First-principles data

r²SCAN gives CoMnTe6 in R-3 a largest sphere-integrated spin magnetic moment of 4.12 Bohr magnetons.
PBE0 gives the germanium–hafnium complex (Ge_{Si}–Hf_{Si}) in quartz (silica) in P3221 a binding energy (Ge_{Si}^0 + Hf_{Si}^0 → (Ge_{Si}-Hf_{Si})^0, energy cost of separating the pair) of -0.06 eV.
HSE gives SrGdF5 in C2/c a calculated band-gap energy of 9.27 eV.
r²SCAN gives WMoNiP3 in C2/m a L* (CIELAB colour) of 77, a CIELAB a* of -1, a b* of 4 and a CIELAB chroma C* of 4.
r²SCAN predicts that MoAu3 in Pmmn (remark: doubtful) has a bulk modulus B0 of 144 GPa.
GGA-PBEsol gives tetragonal HfInZr in P4/nmm (-3.6% biaxial strain parallel to (110)) a lowest optical-branch frequency at the BZ center (negative for an imaginary mode) of 69.58 cm⁻¹.
r²SCAN gives ZrRuGa in P-62m a wavelength of the dip in R(λ) of 650 nm and a reflectance R(λ_dip) of 44 %.
r²SCAN gives orthorhombic Mg3Sn5 in Cmmm a bare Drude plasma energy of 7.14 eV, a lowest of the three principal unscreened plasma energies of 6.38 eV, a lowest plasmon energy of 13.13 eV, a quasi-static Q_LSPR (−ε1/ε2) at 633 nm of 1.4, a solar absorptance αs (opaque) of 17 % and a daylight transmittance of a 10 nm film of 15 %.
r²SCAN gives CuGa3As2Se2 in P-4m2 a shear modulus of 39 GPa and an elastic modulus of 98 GPa.
HSE gives monoclinic calcium chromate(V) in C2 a calculated smallest direct gap of 2.33 eV.
r²SCAN with HSE06 band edges gives substitutional beryllium on the boron site (Be_{B}) in tetragonal Ag2BGaO4 in I-4 (remark: further charges may be stable) a ZPL energy for electron capture by the 0 charge state of 0.87 eV, a Franck-Condon shift dFC for capture of an electron by a center of charge 0 of 0.78 eV, an average phonon energy ⟨ħω⟩ for electron trapping at a defect of charge 0 of 54 meV and a classical barrier for nonradiative electron capture in the 0 charge state of 0.00 eV.
HSE gives a (110)-oriented surface of tetragonal Ag7Cu3 in P4/mmm (d_slab = 6.0 Å) (remark: doubtful) an electronic density of states near the Fermi level (within about 0.2 eV) of 0.204 states/eV per atom.
r²SCAN + spin-orbit coupling gives rhombohedral BiMgO3 in R3 (remark: The undoped crystal's own electrons and holes change the coefficient by 10 μV/K or more up to 10¹⁸ per cm³ at 900 K, and the second set's often at heavier doping and lower temperature too. Those values hang on the gap, and on giving electrons and holes the same relaxation time. r2SCAN usually makes a gap too narrow. HSE06 gives these bands a gap of 1.97 eV) a ratio of electrical conductivity to relaxation time at 900 K without doping of 0.0047 ×10¹⁸ per Ω m s.
r²SCAN+U predicts that Li5Cu3Ni2O10 in P-1 has a calculated band-gap energy of 0.00 eV.
r²SCAN gives hexagonal Al3PdSr2 in P63/mmc a width of the energy range where the principal components of Re ε differ in sign of 0.00 eV and a mean interband ε″ (800–2500 nm) of 30.
r²SCAN gives monoclinic S6SrY5 in C2/m a daylight transmittance of a 10 nm film of 84 %, a width of the energy range where the principal components of Re ε differ in sign of 0.00 eV and a mean interband ε″ (800–2500 nm) of 9.2.
r²SCAN gives rhombohedral AgCa3Pd8 in R3m a maximum ρλ over the transport axes of 19.0 ×10⁻¹⁶ Ω m².
r²SCAN predicts that orthorhombic Au3Cu4Zn in Immm has a mean net atomic charge of Cu from Bader analysis of 0.23 e, a mean net atomic charge of Au from Bader analysis of -0.51 e and a mean net atomic charge of Zn from Bader analysis of 0.62 e.
r²SCAN gives tetragonal AgSc4Zr in P4/mmm a bulk modulus under hydrostatic loading of 68.3 GPa.
LDA predicts that TiGa7 in Fm-3m has an electronic density of states near the Fermi level (within about 0.2 eV) of 0.540 states/eV per atom.
r²SCAN+rVV10 predicts that orthorhombic ordered Mg0.75Cd0.25Se in Pmn21 (temperature: 300) has a r2SCAN Boltzmann-transport lattice thermal conductivity κl along the best-conducting direction at 300 K of 6.61 W m-1 K-1, an isotropic average of the lattice thermal conductivity tensor at 300 K without isotopic disorder (phonon Boltzmann equation, r2SCAN meta-GGA) of 6.28 W m-1 K-1, a four-phonon (4ph) share of scattering among the phonons responsible for heat transport at 300 K from the Peierls–Boltzmann equation in r2SCAN of 15.8 %, a κ-weighted median phonon MFP (r2SCAN, BTE, 300 K) of 100.5 nm, a r2SCAN-BTE κl ∥ a at 300 K of 6.12 W m-1 K-1 and a lattice thermal conductivity along the b axis at 300 K (BTE, r2SCAN) of 5.39 W m-1 K-1.
r²SCAN gives the 193Ir Mössbauer resonance in hexagonal Ir6Sb3SiSr in P-6m2 a site-averaged isomer shift δIS (rel. to Ir metal) of -1.41 mm/s.
r²SCAN+U predicts that monoclinic AsNiO6Zn2 in C2/c has an elastic constant C44 of 101 GPa, an elastic constant C55 of 45.8 GPa, an elastic constant C66 of 27.3 GPa, an elastic constant C15 of 9.0 GPa, an elastic constant C25 of 24.5 GPa and an elastic constant C35 of -15.2 GPa.
ensemble Monte Carlo (on r²SCAN's valleys corrected by HSE06) gives rhombohedral AsInO3 in R3m a peak electron drift velocity of 1.63 10⁷ cm/s, an E-field to attain 90% of max. electron velocity of 380 kV/cm, an electron mobility parallel to the electric field (Monte Carlo) of 110 cm2/V·s, an average electron energy at 300 kV/cm of 0.098 eV, an average electron velocity over the first 50 nm at 300 kV/cm of 1.30 10⁷ cm/s and an electron drift velocity at 300 kV/cm of 1.33 10⁷ cm/s.
r²SCAN gives orthorhombic Au5GeMg2 in Cmmm a maximum ρλ over the transport axes of 14.6 ×10⁻¹⁶ Ω m².
r²SCAN+U gives orthorhombic NiO5Ti2 in Cmcm (calculated at 600 K) a median mean free path of heat carriers of 24 nm, a median group velocity vg of the heat carriers of 3.8 km/s and a thermal-conductivity-weighted median phonon lifetime of 4.4 ps.
r²SCAN gives CsKTcO4 in P21/m an E_f of -1.83 eV per atom.
HSE06+D3 predicts that β-InSe in P63/mmc has a calculated lowest direct band-gap energy E_dir of 1.282 eV. In the lab, InSe (P63/mmc) shows a band gap of 1.28 eV.
r²SCAN predicts that trigonal IMgPSr in P3m1 has a net spin moment of 0.00 μ_B/atom.
PET-OMat-S (machine-learned potential) predicts that monoclinic CaMn2P2 in P21/m has a volume of 16.2 Å³/atom.
r²SCAN gives tetragonal La8SbSi5 in I-4 an ε″ (interband, 0.5 eV) of 18, an ε″ (interband, 0.75 eV) of 24, an ε″ (interband, 1 eV) of 26, an ε″ (interband, 1.25 eV) of 22, an ε″ (interband, 1.5 eV) of 18 and an ε″ (interband, 2 eV) of 14.
r²SCAN gives orthorhombic LaO7TaY2 in Cmcm (calculated at 300 K) an a-axis lattice thermal conductivity of 3.7 W m-1 K-1, a b-axis lattice thermal conductivity of 3.5 W m-1 K-1 and a lattice thermal conductivity along the c axis of 5.1 W m-1 K-1.